Zr2NbO2N3 (Cmcm, #63); r2SCAN; net magnetic moment μ 0.00 Bohr magnetons per atom
Hg3CdSe (P4/nmm, #129); r2SCAN+rVV10; spectral width of the transparent region above the lowest plasmon frequency 0.00 eV; hyperbolic window width ΔE 0.00 eV; chroma 9; CIELAB lightness 71; a* -6; b* -7
Cs3PtI (Pm-3m); r2SCAN with spin-orbit coupling; E_inv (r2SCAN, negative for inverted bands) 0.65 eV
Pa2As3Se (P4/nmm, #129); r2SCAN; E_form -1.19 eV per atom
TiPtCoAl (P4mm, #99); r2SCAN; density of electronic states g(E) within roughly 0.2 eV on either side of the Fermi level 0.764 states/eV per atom; average Fermi velocity 3.221 10⁵ m/s; direction-averaged Drude plasma frequency 4.283 eV; bare in-plane plasma frequency ωp,ab 4.940 eV; ωp ∥ c 2.497 eV; ρ × λ (directional average) 10.20 10⁻¹⁶ Ω m²
rocksalt RbBr (Fm-3m, #225); PBEsol (remark: without LO-TO splitting); ω_max(Γ) 85 cm⁻¹; vs observed: RbBr (Fm-3m): highest zone-centre phonon 88 cm⁻¹ (film, far-infrared transmission)
Rb2Li3Mn3O8 (C222, #21); r2SCAN+U; crystal density 2.77 g/cm3
Ac2Th2O6Te (P4/nmm, #129); r2SCAN; net magnetic moment μ 0.00 Bohr magnetons per atom
alpha-Mg; LDA; density of electronic states g(E) within roughly 0.2 eV on either side of the Fermi level 0.397 states/eV per atom; average Fermi velocity 9.283 10⁵ m/s
LuBiCl6 (R-3, #148); r2SCAN+rVV10; largest principal effective mass of holes 2.69 m₀; energy separation to the next band at the valence band maximum 0.40 eV; smallest vertical gap to the next band up among states near the conduction band edge 0.19 eV; closest approach in energy of the top valence band to the next lower band around the VBM 0.29 eV
TiBeP (P4/nmm, #129); r2SCAN; E_form -0.69 eV per atom
MgBe2N2 (P-3m1, #164), P = 1.5 GPa; PBEsol; min. optical phonon freq. at Γ (imag. as negative) 330.8 cm⁻¹; mean phonon thermal conductivity κph at a temperature of 300 K 42.93 W m⁻¹ K⁻¹; κph(300 K) perpendicular to the c axis 49.78 W m⁻¹ K⁻¹; lattice thermal conductivity parallel to c (300 K) 29.24 W m⁻¹ K⁻¹; mean phonon thermal conductivity κph at room temperature, excluding phonon-isotope scattering 45.15 W m⁻¹ K⁻¹
Cs2CaSnO4 (Pnma, #62); r2SCAN; E_form -2.07 eV per atom
awaruite (FeNi3); PET-OMat-S (machine-learned potential); polycrystalline shear modulus in the Voigt-Reuss-Hill approximation 95.16 GPa; Young's modulus (Voigt–Reuss–Hill average) 238.5 GPa; C11 237.9 GPa; C12 122.8 GPa; C44 133.3 GPa; vs observed: C11 246 GPa (298 K), C12 148 GPa (298 K), C44 124 GPa (298 K)
Th3Sb (I-4, #82); r2SCAN, from the Fermi surface; average Drude plasma frequency 1.63 eV
InTe (Fm-3m, #225); r2SCAN; electron-phonon coupling strength λ 0.801; 300 K electron mean free path 5.200 nm; vs observed: electron–phonon coupling constant 0.63 (cubic rocksalt, by McMillan's formula, specific heat with McMillan formula)